Values from experiment

compound, source, unit cell volume [Å³]
"HoMnO3 (P63cm, 30 atoms per cell, X-ray diffraction)", lab-measured, 373.4
"TaP (body-centered tetragonal, I41md, 8 atoms per cell)", lab-measured, 124.9
"TiAu (Pm-3m, 2 atoms per cell, diffraction)", lab-measured, 34.46
"Li2WO4 (I41/amd, 112 atoms per cell, diffraction)", lab-measured, 1202
"GaPt2 (Pmma, 24 atoms per cell, diffraction)", lab-measured, 352.2
"GaP (cubic, F-43m, 8 atoms per cell, 300 K)", lab-measured, 161.8
"ZrSi2Ni2 (I4/mmm, 10 atoms per cell, diffraction)", lab-measured, 136.1
"RbHgCl3 (cubic, Pm-3m, Z = 1)", lab-measured, 142.2